## ZrB12 in Fm-3m
r²SCAN results
remark: without LO-TO splitting
highest zone-center phonon frequency: 1097 cm-1
experimental value: highest zone-centre phonon 1090 cm⁻¹ (single crystal, polarised Raman scattering)

## Ga3InZn in Cm, no. 8
r²SCAN results
remark: without LO-TO splitting
highest zone-center phonon frequency: 222 cm-1

## SnCu2Br6 in R-3, no. 148
LDA results
remark: without LO-TO splitting
highest zone-center phonon frequency: 228 cm-1

## Zr3HfO8 in P-1, no. 2
r²SCAN results
remark: without LO-TO splitting
highest zone-center phonon frequency: 755 cm-1

## MoV4S8 in P6_3/mmc, no. 194
r²SCAN results
remark: without LO-TO splitting
highest zone-center phonon frequency: 449 cm-1

## PdPtHf2 in P4/mmm, no. 123
PBEsol results
remark: without LO-TO splitting
highest zone-center phonon frequency: 151 cm-1

## VTa2F12 in P-1, no. 2
r²SCAN+U+rVV10 results
remark: without LO-TO splitting
highest zone-center phonon frequency: 730 cm-1

## CsPbAlCl6 in P312
MACE-MPA-0+D3(BJ) (machine-learned potential) results
remark: without LO-TO splitting
highest zone-center phonon frequency: 324 cm-1

## Cr2La2O3Te2 in I4/mmm, no. 139
r²SCAN results
remark: not the ground state; without LO-TO splitting
highest zone-center phonon frequency: 424 cm-1

## BiIn2Te in R-3m, no. 166
LDA results
remark: without LO-TO splitting
highest zone-center phonon frequency: 117 cm-1

## rock-salt cadmium sulfide in Fm-3m, no. 225
rVV10 results
remark: without LO-TO splitting
highest zone-center phonon frequency: 124 cm-1
experimental value: CdS (F-43m): highest zone-centre phonon 246 cm⁻¹ (film, 4.1 nm, 100 K, in situ resonant Raman)

## ZnHg2CdS4 in I-42m, no. 121
optB88-vdW results
remark: without LO-TO splitting
highest zone-center phonon frequency: 311 cm-1

## TaFeTe3 in P2_1/m, no. 11
r²SCAN+rVV10 results
remark: without LO-TO splitting
highest zone-center phonon frequency: 269 cm-1

## Ba2CdSe2F2 in P-4m2
PBEsol results
remark: without LO-TO splitting
highest zone-center phonon frequency: 278 cm-1

## Mo2SrBa3O9 in P-3m1, no. 164
r²SCAN+U results
remark: has imaginary modes; without LO-TO splitting
highest zone-center phonon frequency: 812 cm-1

## YMnF7 in P21/c
r²SCAN+U results
remark: without LO-TO splitting
highest zone-center phonon frequency: 722 cm-1